At the HSE03 level, the (110) surface of TiTaMo2 [Cmcm] (10.3 Å film) shows a theoretical band-gap energy of 0.00 eV.

At the HSE06 hybrid DFT level, Br3Pb [C2/m] (+3.38% [100]/[010] shear strain) shows a theoretical band-gap energy of 2.82 eV.

According to GFN1-xTB (tight binding), W3S4Se2 [P3m1] (remark: doubtful: it relaxed to a cell whose proportions differ from the given one's by over 8%) has a theoretical band-gap energy of 1.28 eV.

At the an optimally tuned hybrid with spin-orbit coupling level, C-type lutetium pyrosilicate shows a theoretical band-gap energy of 8.07 eV. In the lab, Lu2Si2O7 (C2/m) shows an optical gap of 7.15 eV (10 K, exciton peak in synchrotron VUV luminescence excitation).

According to HISS, Na3NbSe2Te2 [Fmm2] has a theoretical band-gap energy of 1.70 eV.

At the mBEEF level, CHfNNb [I41md] shows a theoretical band-gap energy of 0.00 eV.

At the DFT (PBEsol) level, Fe2PSiSr [I4mm] (in the CaFe2SiP lattice) shows a theoretical band-gap energy of 0.00 eV.

According to SCAN+rVV10, VNb2 [I4/mmm] (on the lattice of VMo2) has a theoretical band-gap energy of 0.00 eV.

At the PBEsol+DMFT level, C3VZr2 [Immm] (in the Zr2TiC3 lattice) shows a theoretical band-gap energy of 0.00 eV.

According to HSE06 hybrid DFT, cadmium diarsenide (CdAs2) [C2221] has a theoretical band-gap energy of 1.67 eV. Experimentally, CdAs2 (I4122) has a band gap of 1.0 eV (298 K).

At the rMS-RPBEl level, Ba2Bi2Zn [Ibam] (+2.4% uniaxial deformation along [010]) shows a theoretical band-gap energy of 0.28 eV.

According to HSEsol, Cu2FePt [I-4m2] has a theoretical band-gap energy of 0.00 eV.

At the HSE06 hybrid DFT level, AgGeLaSr [F-43m] shows a theoretical band-gap energy of 0.00 eV.

According to HSE06 hybrid DFT, C15 Rh2Yb has a theoretical band-gap energy of 0.00 eV.

According to v2-sregTM, In3BP4 [Amm2] (on the lattice of Ga3BP4) has a theoretical band-gap energy of 0.22 eV.

According to HSE06 hybrid DFT, CuNaSe2 [Pnnm] has a theoretical band-gap energy of 0.93 eV.